| crystal | symmetry | functional | incompressibility [GPa] | observed |
|---|---|---|---|---|
| CuAlO2 | R3m | rigid-ion Morse (force field) | 205 | CuAlO2 (R-3m): bulk modulus 200 GPa (high-pressure X-ray diffraction) |